RhAs2 [P21/c] / DFT (r2SCAN) / volume 17 Å³/atom
rhombohedral In2Al3N4Sb [No. 160] / hybrid DFT (HSE06) / volume 15 Å³/atom
rhombohedral Cu4Ga3 [No. 148] / DFT (r2SCAN) / volume 13 Å³/atom
triclinic Mg2SnPbPAs3 [No. 1] / DFT (r2SCAN) / volume 28 Å³/atom
tetragonal MgCu2F12 [No. 115] / rev-vdW-DF2 / volume 13 Å³/atom
orthorhombic BeHgCuTe3 [No. 44] / DFT (r2SCAN) / volume 27 Å³/atom
Pt2NiAl3 [P-4m2] / DFT (PBEsol) / volume 16 Å³/atom
monoclinic KNaLi2Be4Sb4 [No. 12] / DFT (PBEsol) / volume 20 Å³/atom
orthorhombic Ba2ThO4 [No. 55] / DFT (r2SCAN) / volume 19 Å³/atom
AlB2-type ZrB2 [P6/mmm], -2.4% uniaxial strain along [1-100] / DFT (LDA) / volume 10 Å³/atom [experimental value: unstrained ZrB2 (P6/mmm): volume = 10.18 Å³/atom (diffraction)]
orthorhombic ZrNb2Ru [No. 71] / DFT (r2SCAN) / volume 18 Å³/atom
rhombohedral MgYScHfO6 [No. 146] / DFT (PBEsol) / volume 12 Å³/atom